Calculated properties

Compound  Space group  System  lab value  Method  Remark  Result
V4TiB4P3  P-6m2, #187  -  -  r²SCAN+rVV10  -  mass per unit volume 5.11 g/cm^3; energy above the lowest-energy combination of other phases 9 meV/atom; E_coh 5.97 eV atom⁻¹; electronic density of states at the Fermi level N(EF) 0.34 per eV per atom
MgPt2Ga intermetallic  Fm-3m, #225  -  -  r2SCAN  -  cell volume per atom 15 Å^3/atom
rutile SnO2  P42/mnm  at 3 GPa  -  PBE  -  mh* (harmonic average over directions) 1.417 m0
CsHgBr3  Pmm2  -  CsHgBr3 (trigonal noncentrosymmetric, P32): band gap = 3.0 eV (powder, UV-vis diffuse reflectance)  HSE06  -  calculated band-gap energy 2.6 eV
actinium tin germanide AcSnGe  Cmcm, #63  -  -  the learned potential PET-MAD, at its own relaxed structure and not DFT's  -  volume after relaxation with a machine learning potential 30.06 Å^3/atom; formation energy ΔEf with structures relaxed and evaluated by a machine-learned interatomic potential -0.610 eV atom⁻¹; MLIP energy above competing phases (MLIP-relaxed structures) 22 meV/atom
B2 AuZn  Pm-3m  at 10 GPa  AuZn (Pm-3m) at ambient pressure: volume = 15.58 Å³/atom (diffraction)  PBEsol  -  cell volume per atom 14 Å^3/atom
MoB2P4  P63mc  (20-21) surface  -  r2SCAN  may be polar  surface formation energy 2.1 J/m^2
CuSbS2  Pnma, #62  -  -  a calculation of effective masses (r²SCAN on HSE06+D3's structure, without spin-orbit coupling)  -  minimum eigenvalue of the hole effective-mass tensor 1.78 m0; maximum eigenvalue of the hole effective-mass tensor 2.78 m0; energy separation to the next band at the valence band maximum 0.13 eV; closest approach in energy of the next band to the lowest conduction band in the vicinity of the CBM 0.00 eV; smallest separation ΔE_min to the next band for near-edge hole states 0.00 eV; energy of the lowest opposite-spin conduction state above the conduction band minimum 0.00 eV
beta-MoB2  -  -  MoB2 (P6/mmm): volume = 8.14 Å³/atom (diffraction)  r²SCAN+rVV10  -  cell volume per atom 9 Å^3/atom
Pt4Zn3Al intermetallic  I4/mmm, #139  -  -  r2SCAN  -  enthalpy of formation -0.7 eV atom⁻¹
Si2O7B2  Cm, #8  -  -  HSE06  -  calculated band-gap energy 7.4 eV
calcium tin oxide CaSnO3  R3c, #161  -  CaSnO3 (perovskite, Pnma): static permittivity = 14 (ceramic, 293 K, at 1 MHz)  r2SCAN  -  static k value 14
γ-AlTi  -  +1% axial strain in the [110] direction  -  PET-OMat-S (machine-learned potential)  -  cell volume per atom 16 Å^3/atom
Li2TmTl5 intermetallic  P4/mmm, #123  -  -  PBEsol, fully quasi-harmonic  -  direction-averaged CLTE (PBEsol, full QHA, T = 300 K) 36.5 ×10⁻⁶ K⁻¹
Tl7Se  P4/mmm  -  -  r2SCAN  -  enthalpy of formation -0.1 eV atom⁻¹
SrYPd6 intermetallic  Fm-3m, #225  -  -  r2SCAN  -  mass per unit volume 9.49 g/cm^3; E_coh 4.42 eV atom⁻¹; electronic density of states at the Fermi level N(EF) 0.579 per eV per atom
lithium iron oxide Li2FeO3  P-1, #2  -  -  PBEsol+DMFT at 600 K, paramagnetic  -  largest single-axis instantaneous local moment from dynamical mean-field theory 3.92 μB; max. long-lived local moment mz (DMFT, PM phase) 3.8 μB
CrB-type CaSi  Cmcm  at 8 GPa  CaSi (Cmcm): a = 4.59, b = 10.795, c = 3.91 Å (diffraction, on the paper's own axes); CaSi (orthorhombic, Cmcm) at ambient pressure: density = 2.39 g/cm³ (298 K)  PBEsol  -  lattice parameter a 4.282 Å; length of lattice vector b 10.26 Å; length of lattice vector c 3.746 Å; mass per unit volume 2.751 g/cm^3; average nearest-neighbor distance 2.652 Å; minimum first-shell coordination distance d_min of Ca 2.936 Å
lithium cobalt rhodium oxide Li2CoRhO4  Pmc21, #26  -  -  r²SCAN+U  -  cell volume per atom 9 Å^3/atom
LiGeBr3  Pnma, #62  -  -  DD-r²SCANH with spin-orbit coupling  -  smallest vertical gap relative to the band gap Eg, both from DD-r2SCANH 0.13 eV
Ba2OS  R-3m, #166  +2% (0001) biaxial strain  -  HSE06@PBE  -  calculated direct gap Eg,dir 3.292 eV
MnVO4  P-1  -  -  r²SCAN+U  -  mass per unit volume 4.63 g/cm^3; energy above the lowest-energy combination of other phases 21 meV/atom
Ni3Pb2Bi2 intermetallic  R-3m, #166  -  -  r2SCAN  -  mass per unit volume 10.36 g/cm^3; energy above the lowest-energy combination of other phases 173 meV/atom; E_coh 3.28 eV atom⁻¹; electronic density of states at the Fermi level N(EF) 0.57 per eV per atom
B-Ta2O5  -  -  Ta2O5 (rhombic): density = 8.2 g/cm³, cohesive energy = 7.1745 eV per atom (0 K)  PBE  -  mass per unit volume 8.46 g/cm^3; energy above the lowest-energy combination of other phases 9 meV/atom; E_coh 7.38 eV atom⁻¹